Calculated properties

Ag$_2$BeS$_4$Si (I$\bar{4}$, no. 82), S vacancy (V$_{\mathrm{S}}$), in the growth that favours it most by r²SCAN with HSE06 band edges (remark: further charges may be stable) => charge-state +2 formation energy (E$_F$ at the VB maximum) 0.46 eV, charge-state +1 formation energy (E$_F$ at the VB maximum) 1.63 eV, charge-state 0 formation energy (E$_F$ at the VB maximum) 1.95 eV, charge-state -1 formation energy (E$_F$ at the VB maximum) 4.76 eV, charge-state -2 formation energy (E$_F$ at the VB maximum) 7.83 eV
Rb3Na2CuP2 (P63/mmc) by DFT-r2SCAN => r2SCAN band gap before spin-orbit correction 0.74 eV
beta-gallium sesquioxide (C2/m, no. 12), Sn atom occupying a Ga lattice site neighboring a Ti atom occupying a Ga lattice site (Sn$_{\mathrm{Ga}}$–Ti$_{\mathrm{Ga}}$) by DFT-HSE06 => pair binding energy (Sn$_{\mathrm{Ga}}^{1+}$ + Ti$_{\mathrm{Ga}}^{1+}$ → (Sn$_{\mathrm{Ga}}$-Ti$_{\mathrm{Ga}}$)$^{2+}$, positive means attraction) -0.38 eV, pair binding energy (Sn$_{\mathrm{Ga}}^{1+}$ + Ti$_{\mathrm{Ga}}^{0}$ → (Sn$_{\mathrm{Ga}}$-Ti$_{\mathrm{Ga}}$)$^{1+}$, positive means attraction) 0.01 eV
MnFe$_3$Ni$_{12}$ intermetallic (P4/mmm, no. 123), +0.5% uniaxial strain along [110] by DFT-r2SCAN => electronic density of states near the Fermi level (within about 0.4 eV) 0.548 states/eV per atom, spin polarization near the Fermi level -46.76 %, maximum local spin moment 3.666 Bohr magnetons, strain energy per atom 0.247 meV per atom, tension-positive uniaxial stress 1.410 GPa
C15 Fe$_2$Zr (Fd$\bar{3}$m, no. 227) by DFT-r2SCAN => E$_{form}$ -0.20 eV per atom; vs measured: formation enthalpy = -75 kJ/mol
BaSi (Cmcm) by WC (remark: doubtful: it includes the strain energy of another functional's geometry) => E$_{form}$ -0.48 eV per atom; vs measured: formation enthalpy = -100.2 kJ/mol (powder, Knudsen effusion vapour pressures)
ScCrN$_2$ (scandium chromium nitride) (R$\bar{3}$m, no. 166) by DFT-r2SCAN => second-order elastic constant C$_{11}$ 487 GPa, second-order elastic constant C$_{12}$ 116 GPa, second-order elastic constant C$_{13}$ 119 GPa, second-order elastic constant C$_{33}$ 463 GPa, second-order elastic constant C$_{44}$ 194 GPa, second-order elastic constant C$_{14}$ 15.3 GPa
Fm-3m BaF2(111) on P21/m Bi2In4S9(001) by r²SCAN+rVV10 with HSE06 band edges => VBO (BaF$_2$ relative to Bi$_2$In$_4$S$_9$) -3.52 eV, CBO (BaF$_2$ relative to Bi$_2$In$_4$S$_9$) 3.01 eV
SrMgSn$_3$ intermetallic (I$\bar{4}$m2, no. 119) by DFT-r2SCAN => mean atoms-in-molecules (AIM) basin volume for Sr 22.4 Å³, mean atoms-in-molecules (AIM) basin volume for Mg 8.3 Å³, mean atoms-in-molecules (AIM) basin volume for Sn 39.4 Å³
AlCrUO6 (P-31c) by r²SCAN+U => occupation n_3p per Al atom 0.6, Al 3p-band center vs. VBM (occupied states) -4.74 eV, occupation n_3d per Cr atom 4.1, Cr 3d-band center vs. VBM (occupied states) -2.20 eV, occupation n_6d per U atom 1.6, U 6d-band center vs. VBM (occupied states) -4.44 eV
NbO2 (C2/m), electrons by HSE06 + SOC => maximum power factor divided by relaxation time at room temperature 7.2 ×10¹⁰ W/(m K² s), maximum power factor divided by relaxation time at 600 K 16 ×10¹⁰ W/(m K² s), maximum power factor divided by relaxation time at 900 K 22 ×10¹⁰ W/(m K² s)
MgZnO2 (P-3m1), +1% uniaxial strain along [0001] by HSE06+BSE => 589 nm refractive index with excitonic contributions included 1.961
zirconium(IV) molybdate (ZrMo$_2$O$_8$) (P$\bar{3}$m1, no. 164), neutral Zr vacancy (V$_{\mathrm{Zr}}$), Zr-rich by r²SCAN+rVV10 => formation energy of the unrelaxed defect 20.14 eV, variation of the total magnetic moment 2 Bohr magnetons
ordered Sr$_{0.5}$Ca$_{0.5}$F$_2$ (P4/mmm, no. 123) by DFT-r2SCAN => volume 14.8 Å³ per atom
lithium niobite (LiNbO$_2$) by SOGGA (remark: without LO-TO splitting) => highest phonon wavenumber at q = 0 (without LO–TO splitting) 708 cm-1
NiBrCl2 (P-1) by r²SCAN+U+rVV10 shifted to the HSE06 gap => computed offset of the absorption onset above the band gap 0.01 eV, photon energy at which the direct absorption coefficient reaches 10 μm⁻¹ 3.85 eV, absorption coefficient at 589 nm from direct transitions 0.00 per μm, ideal solar cell efficiency η (thickness L = 0.5 μm, direct absorption) 13.6 %
amorphous C42H39Si19 at 1.984 g/cm³ by r²SCAN+rVV10 (remark: a learned potential made the glass) => c$_v$ (harmonic, 100 K) 0.214 J g⁻¹ K⁻¹, c$_v$ (harmonic, 150 K) 0.395 J g⁻¹ K⁻¹, c$_v$ (harmonic, 200 K) 0.578 J g⁻¹ K⁻¹, c$_v$ (harmonic, 250 K) 0.755 J g⁻¹ K⁻¹, c$_v$ (harmonic, 300 K) 0.919 J g⁻¹ K⁻¹, c$_v$ (harmonic, 400 K) 1.19 J g⁻¹ K⁻¹
RhPt$_2$B (rhodium platinum boride) (Pmmn, no. 59) by DFT-r2SCAN => CIELAB lightness L* 82, a* value 1, colour coordinate b* 8, chroma (C*$_{ab}$) 8
MgPdAu6 (I4/mmm), (100) surface, 8.0 Å film by DFT-r2SCAN => work function 4.69 eV
PbSb2O6-type CaSb2O6 (P-31m), (10-10) surface, ending in half a plane of CaO2 over Sb by DFT-r2SCAN => out-of-plane displacement of outer calcium atoms (positive away from the slab centre) -0.38 Å, out-of-plane displacement of outer oxygen atoms (positive away from the slab centre) -0.05 Å
BiMgO$_3$ (bismuth magnesium oxide) (Pnma, no. 62) by HSE06 + SOC => intrinsic S at room temperature (DOS scattering model) -9 μV/K, intrinsic S at T = 600 K (DOS scattering model) 7 μV/K, intrinsic S at T = 900 K (DOS scattering model) 18 μV/K
ordered Sc$_{0.5}$In$_{0.5}$N (R3m, no. 160) by DD-RSH-CAM => computed minimum direct band gap 2.386 eV
ReNi$_7$ intermetallic (Fm$\bar{3}$m, no. 225) by DFT (LDA) => net spin moment 0.08 μB/atom
SrCaCuF$_6$ (strontium calcium copper fluoride) (P$\bar{3}$1c, no. 163) by r²SCAN shifted to the HSE06 gap => photon energy at which the direct absorption coefficient reaches 1 μm⁻¹ 4.51 eV, computed offset of the absorption onset above the band gap 0.05 eV, photon energy at which the direct absorption coefficient reaches 10 μm⁻¹ 7.68 eV, absorption coefficient at 589 nm from direct transitions 0.00 per μm, ideal solar cell efficiency η (thickness L = 0.5 μm, direct absorption) 0.0 %